Calculated properties

[AM05] rhombohedral AlO₃Pr: shear modulus of a randomly oriented polycrystal = 114 GPa, polycrystalline Young's modulus E = 286 GPa, aggregate Poisson's ratio = 0.258, stiffness matrix element C11 = 352 GPa, stiffness matrix element C12 = 138 GPa, stiffness matrix element C13 = 101 GPa
[r2SCAN+rVV10] filled skutterudite Fe₄P₁₂Pr: shear modulus of a randomly oriented polycrystal = 131 GPa, polycrystalline Young's modulus E = 313 GPa, aggregate Poisson's ratio = 0.191, stiffness matrix element C11 = 355 GPa, stiffness matrix element C12 = 75.4 GPa, stiffness matrix element C13 = 75.4 GPa
[DFT (r2SCAN)] 211 MAX phase AlCV₂: shear modulus of a randomly oriented polycrystal = 138 GPa, stiffness matrix element C12 = 88.0 GPa, stiffness matrix element C33 = 346 GPa; vs lab value: shear modulus 116 GPa (polycrystal, ultrasonic speeds of sound)
[vdW-DF2] InSb: shear modulus of a randomly oriented polycrystal = 15.6 GPa, polycrystalline Young's modulus E = 39.5 GPa, aggregate Poisson's ratio = 0.265, stiffness matrix element C11 = 41.7 GPa, stiffness matrix element C12 = 21.1 GPa, stiffness matrix element C13 = 21.1 GPa; vs lab value: shear modulus 23 GPa (isotropic average), Young's modulus 61.9 GPa (zincblende, isotropic polycrystal average), Poisson's ratio 0.27 (sphalerite), C11 67.2 GPa (ZnS type, single crystal, adiabatic), C12 36.7 GPa (single crystal, 298 K, adiabatic)
[DFT (r2SCAN)] rock-salt ClLi: shear modulus of a randomly oriented polycrystal = 24.2 GPa, polycrystalline Young's modulus E = 59.3 GPa, aggregate Poisson's ratio = 0.225, stiffness matrix element C11 = 63.3 GPa, stiffness matrix element C12 = 22.2 GPa, stiffness matrix element C13 = 22.2 GPa; vs lab value: shear modulus 20.04 GPa (rock salt, 300 K, Hill average of measured single-crystal constants, ultrasonic pulse), Young's modulus 47.97 GPa (NaCl structure, polycrystal, 298 K, Voigt-Reuss-Hill average of single-crystal constants, from single-crystal elastic constants), Poisson's ratio 0.248 (rock salt, 295 K, Hill average of single-crystal constants, ultrasonic pulse), C11 49.27 GPa (B1, single crystal, 298 K, adiabatic), C12 23.8 GPa
[SCAN] C14 TiCr2 (P63/mmc): shear modulus of a randomly oriented polycrystal = 73.0 GPa, polycrystalline Young's modulus E = 197 GPa, aggregate Poisson's ratio = 0.349, stiffness matrix element C11 = 340 GPa, stiffness matrix element C12 = 157 GPa, stiffness matrix element C13 = 162 GPa
[rVV10] α-Mg: shear modulus of a randomly oriented polycrystal = 18.3 GPa, polycrystalline Young's modulus E = 47.3 GPa, aggregate Poisson's ratio = 0.289, stiffness matrix element C11 = 63.2 GPa, stiffness matrix element C12 = 30.1 GPa, stiffness matrix element C13 = 20.7 GPa; vs lab value: shear modulus 17.3 GPa (A3, 298 K), Young's modulus 44 GPa (hcp), Poisson's ratio 0.3 (acoustic wave velocities), C11 59.28 GPa (single crystal, 300 K), C12 26.2 GPa (hexagonal, single crystal, 293 K, ultrasonic), C13 21.4 GPa (single crystal, 298 K, adiabatic, ultrasonic pulse)
[DFT (r2SCAN)] NaCl-type IK: shear modulus of a randomly oriented polycrystal = 6.65 GPa, aggregate Poisson's ratio = 0.272, stiffness matrix element C44 = 4.0 GPa, stiffness matrix element C66 = 4.0 GPa; vs lab value: shear modulus 6.21 GPa, Poisson's ratio 0.283 (rock salt, single crystal, 300 K, Hill average of single-crystal constants, ultrasonic pulse), C44 3.8 GPa (single crystal, 298 K)
[LAK] rock-salt PbTe (Fm3̄m): shear modulus of a randomly oriented polycrystal = 22.6 GPa, polycrystalline Young's modulus E = 56.1 GPa, aggregate Poisson's ratio = 0.242, stiffness matrix element C11 = 90.3 GPa, stiffness matrix element C12 = 9.2 GPa, stiffness matrix element C13 = 9.2 GPa; vs lab value: shear modulus 21.1 GPa (300 K, from measured sound speeds, ultrasonic pulse-echo), Young's modulus 54.1 GPa (300 K, from measured sound speeds, ultrasonic pulse-echo), Poisson's ratio 0.26, C11 107.95 GPa (single crystal, 303.2 K), C12 8 GPa (cubic)
[r2SCAN+D4] layered perovskite Sr2RuO4 (I4/mmm): shear modulus of a randomly oriented polycrystal = 79.4 GPa, polycrystalline Young's modulus E = 202 GPa, aggregate Poisson's ratio = 0.274, stiffness matrix element C11 = 321 GPa, stiffness matrix element C12 = 63.7 GPa, stiffness matrix element C13 = 80.0 GPa; vs lab value: shear modulus 66.8 GPa (a Voigt average, at room temperature, from the elastic constants, on a single crystal), C11 235 GPa (single crystal, 4 K, pulse-echo ultrasound), C12 128 GPa (single crystal, 4 K, pulse-echo ultrasound), C13 85 GPa (tetragonal layered perovskite, single crystal, 4 K, resonant ultrasound spectroscopy)
[DFT-LDA] B2 AgMg: shear modulus of a randomly oriented polycrystal = 34.0 GPa, polycrystalline Young's modulus E = 89.6 GPa, aggregate Poisson's ratio = 0.319, stiffness matrix element C11 = 101 GPa, stiffness matrix element C12 = 73.3 GPa, stiffness matrix element C13 = 73.3 GPa; vs lab value: C11 84 GPa (B2, single crystal, 298 K), C12 57.65 GPa (beta', single crystal, 200 K)
[revPBE+D3] theta-CuAl2 (I4/mcm): shear modulus of a randomly oriented polycrystal = 48.1 GPa, polycrystalline Young's modulus E = 127 GPa, aggregate Poisson's ratio = 0.321, stiffness matrix element C11 = 201 GPa, stiffness matrix element C12 = 89.6 GPa, stiffness matrix element C13 = 67.0 GPa; vs lab value: shear modulus 41.4 GPa (4.2 K, ultrasonic pulse-echo), Young's modulus 105 GPa (body-centred tetragonal), Poisson's ratio 0.34